First-principles data

At the r2SCAN meta-GGA level, the (170) surface of Ta2Be3 [Cmcm] shows a specific surface energy of 3.0 J/m².
According to r²SCAN+rVV10, Pm-3m TiIr3(110) on Pnma LaFeO3(100) (remark: this method failed a lab check: work of separation) has an ideal work of separation of 2.50 J/m².
According to r2SCAN meta-GGA, orthorhombic NbRh6In5 [No. 65] has a DOS(E_F) of 0.38 per eV per atom.
Experiment gives NiGe on Ge a Schottky barrier for electrons of 0.51 eV (single crystal, (100) face, n-type, P incorporated at interface, current-voltage) and a Schottky barrier for holes of 0.49 eV (film, 298 K, sulfur-segregated interface, approximate, I-V thermionic emission). According to r²SCAN with HSE06 band edges, NiGe on Ge(111) has an n-type SBH of 0.657 eV and a p-type SBH of -0.00464 eV.
According to PBEsol ΔSCF, scaled to measurement, La2O2(O2) [C2/m] has a predicted lowest Ce³⁺ 4f → 5d excitation energy of 3.15 eV.
According to r2SCAN meta-GGA, tetragonal Y2Zr8O19 [No. 115] (remark: signs depend on the cell's orientation) has a second-order non-linear optical coefficient d31 of 1.09 pm/V.
According to r2SCAN meta-GGA, tetragonal PrRu4B4 [No. 142] has a bare intraband plasma frequency ħω_p of 2.32 eV, a lowest of the three principal unscreened plasma energies of 1.59 eV, a lowest bulk plasmon energy of 18.95 eV, a total solar absorptance of an opaque surface of 44 %, a visible light transmission (VLT) through a 10 nm film of 17 % and a width of the hyperbolic region of 0.00 eV.
At the r2SCAN meta-GGA level, tetragonal Hf6CoCu [No. 139] shows a plasma frequency ω_p of 2.62 eV, a Fermi velocity v_F (rms) of 2.82 ×10⁵ m/s, a ρ·λ of 22.0 ×10⁻¹⁶ Ω m², a ħω_p,min of 2.01 eV, a largest principal plasma frequency of 2.87 eV and a best-axis ρλ of 17.8 ×10⁻¹⁶ Ω m².
According to r2SCAN meta-GGA, orthorhombic Sc3CO2 [No. 71] has a product of resistivity and electron mean free path along the least favourable axis of 16.9 ×10⁻¹⁶ Ω m².
According to r²SCAN+U, monoclinic Sr2CuRh3O8 [No. 8] has a principal component of the electric field gradient at the copper site of -7.47 ×10²¹ V/m², an EFG asymmetry parameter η at the Cu site of 0.02, a magnitude of e²qQ/h at the Cu site of 39.8 MHz and a position of the highest-frequency peak in the copper NQR spectrum of 19.9 MHz.
At the r2SCAN meta-GGA level, hexagonal ScZrN [No. 187] shows a phonon-limited resistivity at 300 K along the most conductive direction (r2SCAN, with any spin-orbit correction) of 36.27 μΩ cm.
At the r²SCAN+U+rVV10 level, trigonal RbInVBr6 [No. 163] shows a first-neighbor distance r(V–Br) of 2.64 Å, a first-neighbor distance r(In–Br) of 2.69 Å and a first-neighbor distance r(Rb–Br) of 3.37 Å.
According to r2SCAN meta-GGA, tetragonal LaRuAl4Si2 [No. 123] has a L* of 78, an a* of 3, a CIELAB yellow-blue coordinate b* of 3 and a C* (CIELAB color) of 4.
According to r²SCAN+rVV10, rhombohedral Ba4Pt3Si16P4 [No. 161] (spin polarization neglected) has an E_form of -0.5 eV atom⁻¹.
According to r2SCAN meta-GGA, Zr6C4As [Cmcm] has a number of electrons in occupied 4d states per Zr atom of 2.9, a number of electrons in occupied 2p states per C atom of 3.3, an occupied C 2p band center relative to the Fermi level of -3.05 eV, a number of electrons in occupied 4s states per As atom of 1.5, an occupied As 4s band center relative to the Fermi level of -11.85 eV and a number of electrons in occupied 4p states per As atom of 3.8.
At the r2SCAN meta-GGA level, monoclinic ZrVO4F [No. 12] shows a Fröhlich coupling constant α for electrons of 3.29, an E_b (electron polaron) of 253 meV, a m*_pol (electron) of 3.7 mₑ, a Fröhlich α (holes) of 7.03 and an average ħω_LO of 74 meV.
At the r²SCAN with HSE06 band edges level, a F_O center in K2NiF4-type dicalcium silicate (site 4e, (x, y, z) = (0, 0, 0.16), μ limit with the lowest defect E_form) (remark: further charges may be stable) shows a formation energy (E_F = E_g/2) of 0.17 eV.
At the HSE06 hybrid DFT level, orthorhombic CuRhSnS4 [No. 74] shows an ion-clamped dielectric constant of 9.10, a refractive index n of 3.02, a birefringence magnitude of 0.147, a R (below E_g) of 0.252 and an electronic polarizability volume of 22.8 Å³ per formula unit.
According to r2SCAN meta-GGA, rhombohedral Mg4Au2Sn [No. 166] has a L* of 89, an a* of -3, a CIELAB yellow-blue coordinate b* of -1 and a C* (CIELAB color) of 4.
At the PBEsol+DMFT level, monoclinic V3Pt5 [No. 10] (at the lattice parameters of Mn3Pt5) shows a maximum long-time d-shell magnetic moment in the paramagnetic phase of 0.871 μB, a maximum short-time (τ = 0) d-shell moment of 2.095 μB and a quasi-particle mass in units of the bare band mass of 1.525.
According to r2SCAN meta-GGA, Ca2AlO3F [P4/nmm] has a valence-band hole effective mass within the ab plane of 0.84 mₑ.
According to HSE06 hybrid DFT, monoclinic FeSbF4 [No. 12] has a computed minimum direct band gap of 0.19 eV and a computed fundamental gap including spin–orbit effects of 0.19 eV.
At the DFT-LDA level, orthorhombic CaSn2 [No. 63] shows an atomic volume of 26 Å3/atom.
At the r²SCAN+rVV10 level, CaGe2O5(010) [P-1] on a phosphorus(010) [Cmce] substrate shows an ideal work of separation of 0.288 J/m², a minimum distance across the interface d_min of 2.59 Å and an interface dipole potential of -0.0612 eV.
At the r2SCAN meta-GGA level, Sn-119 Mossbauer data on tetragonal Ca2RhPd3Sn4 [No. 115] shows an average Mössbauer isomer shift (IS) referenced to CaSnO3 or SnO2 of 1.77 mm/s.
At the r2SCAN meta-GGA level, CaAsP2 [P-1] shows a net magnetic moment μ of 0.0 Bohr magnetons per atom.
At the r2SCAN meta-GGA level, orthorhombic W2Ru [No. 65] shows a theoretical density of 17.00 g cm⁻³, a mean nearest-neighbor separation of 2.656 Å, a lattice constant a of 4.414 Å, a lattice parameter b of 13.52 Å, a unit-cell edge length c of 3.070 Å and an average of the 8 shortest interatomic distances from the Ru site of 2.742 Å.
At the PET-OMat-S (machine-learned potential) level, hexagonal PdPtSi [No. 186] shows an E_form of -0.7 eV atom⁻¹.
According to HSE06 hybrid DFT, the Mg_Ga–V_Ga center in hexagonal gallium nitride (remark: the host may rearrange around Mg_Ga–v_Ga(0); Mg_Ga–v_Ga can rearrange into a lower defect) has a defect magnetic moment μ in the q = 0 state of 0 μB.
According to r²SCAN+rVV10 shifted to the HSE06 gap, monoclinic C12H18IN [No. 4] has a RI (long-wavelength limit) of 1.73, an ion-clamped dielectric constant of 2.99, a 589 nm refractive index of 1.76, a Δn(λ → ∞) of 0.161, a birefringence Δn at 589 nm of 0.183 and an Abbe number V_d of 28.
According to r2SCAN meta-GGA, tetragonal copper iron selenide [No. 111] has a c_v at 298 K of 0.341 kJ/(kg K).
According to r2SCAN meta-GGA, weberite-type Gd3NbO7 [No. 20] has a relative change in cell parameter a (%) for a relative volume change of 1% of 0.56, a relative change in lattice constant b (%) for a volume expansion of 1% of 0.27 and a percent c-axis strain at 1% volumetric strain of 0.17.